Calculated properties

[QSGW] β-HgS (F-43m): Eg^dir (QSGW) = 0.65 eV [expt.: HgS (F-43m): optical gap 0.54 eV (film, absorption edge from transmission and reflection)]